Calculated properties

Within r2SCAN meta-GGA, MgNiGa6 (R-3m, rhombohedral) is found to have a B0 of 68 GPa.
K2NiF4-type Rb2MgF4 was studied in r2SCAN meta-GGA, where its B0 equals 47 GPa.
Sr2Pb (Fm-3m, cubic) was studied in PET-OMAD-S (machine-learned potential), where its B0 equals 20 GPa.
Sc8RuAg2 (C2/m, monoclinic) was studied in r2SCAN meta-GGA, where its B0 equals 78 GPa.
CaScCu2Si2 (P-3m1, trigonal) was studied in r2SCAN meta-GGA, where its B0 equals 84 GPa.
La4Te3 (I-43d, cubic) was studied in r2SCAN+rVV10, where its B0 equals 63 GPa.
Within r2SCAN+U+rVV10, C10H28Co2N2O18 (P-1, triclinic) is found to have a B0 of 29 GPa.
Within r2SCAN+rVV10, BaAg2SiTe3Se (P1, triclinic) is found to have a B0 of 32 GPa.
ErMgHg2 (Fm-3m) was studied in r2SCAN meta-GGA, where its B0 equals 73 GPa.
Within r2SCAN meta-GGA, Sc2CoGeSi (C2/m) is found to have a B0 of 116 GPa.
Within r2SCAN meta-GGA, Ta5Mo2 (C2/m, monoclinic) is found to have a B0 of 220 GPa.
CaCd2As2 (P-3m1, trigonal) was studied in r2SCAN meta-GGA, where its B0 equals 56 GPa.
In the lab, TaB2 (P6/mmm) shows a bulk modulus of 336.3 GPa (AlB2-type hexagonal, powder, equation of state from high-pressure X-ray diffraction). AlB2-type tantalum diboride (P6/mmm, hexagonal) was studied in r2SCAN meta-GGA, where its B0 equals 317 GPa.
YHfGe (P4/nmm, tetragonal) was studied in DFT (PBEsol), where its B0 equals 92 GPa.
cubic CaAuBi was studied in r2SCAN+rVV10, where its B0 equals 61 GPa.
Ti2W3N5 (Ama2, orthorhombic) was studied in r2SCAN meta-GGA, where its B0 equals 368 GPa.
Within r2SCAN+rVV10, LaBe2B2O6F (Pmn2_1, orthorhombic) is found to have a B0 of 169 GPa.
Within r2SCAN meta-GGA, CoIr3 (C2/m, monoclinic) is found to have a B0 of 320 GPa.
When Bi2Ga4O9 (Pbam) is measured, the bulk modulus is 102 GPa (synchrotron powder XRD in diamond anvil cell). Within optB86b-vdW, mullite-type Bi2Ga4O9 is found to have a B0 of 93 GPa.
Within r2SCAN meta-GGA, CaNb3O6 (Immm, orthorhombic) is found to have a B0 of 184 GPa.
KP3I4 (P21/c) was studied in r2SCAN+rVV10, where its B0 equals 9 GPa.
LaY3Mo4O14 (P-1, triclinic) was studied in r2SCAN+U, where its B0 equals 192 GPa.
Y2CuGa3 (Pmm2, orthorhombic) was studied in r2SCAN meta-GGA, where its B0 equals 83 GPa.
In the lab, Sn (Fd-3m) shows a bulk modulus of 42.5 GPa (semiconducting form). Within PET-MAD, Reuss's bound at 300 K, on a structure that the potential relaxed and DFT didn't, diamond cubic elemental tin is found to have a B0 of 38 GPa.